First-principles data

1. spinel MgCo2O4: r2SCAN+U crystal density 5.18 g/cc, signed distance to the hull of all other phases (positive above) -21 meV per atom
2. SiC [P3m1]: mBJ directionally averaged hole effective mass (harmonic mean) 0.572 m₀; vs experiment: SiC (6H, P63mc): hole mass 1 m_e (p-type, Hall measurements)
3. Pu3Mg4Ni4 [Immm]: r2SCAN meta-GGA crystal density 7.94 g/cc, signed distance to the hull of all other phases (positive above) 61 meV per atom, cohesive energy 3.32 eV per atom, electronic DOS g(E_F) 1.08 per eV per atom
4. ZrNiSn half-Heusler: DFT (PBEsol) unit-cell parameter a 6.070 Å, crystal density 7.978 g/cc, mean nearest-neighbour (NN) spacing 2.628 Å, average distance from Zr to its 4 nearest neighbors 2.628 Å; vs experiment: a = 6.121 Å (powder XRD), density 7.81 g/cm³ (MgAgAs type, X-ray density, X-ray powder diffraction)
5. Ra3Pd2AgHg3 [P-62m]: linear response in PBEsol EPC constant λ 0.46
6. cubic ordered TlI0.5Br0.5 [Fm-3m, no. 225]: rev-vdW-DF2 net spin moment 0.00 μ_B/atom
7. LaWN3 [R3m]: r2SCAN meta-GGA theoretical smallest direct band-gap energy E_g,dir 2.12 eV; vs experiment: LaWN3 (R3c): smallest direct gap 2.2 eV (powder)
8. MnS2 [Pnnm]: r2SCAN meta-GGA average volume per atom 18.8 Å³/atom; vs experiment: MnS2 (Pa-3): volume 18.76 Å³/atom (diffraction)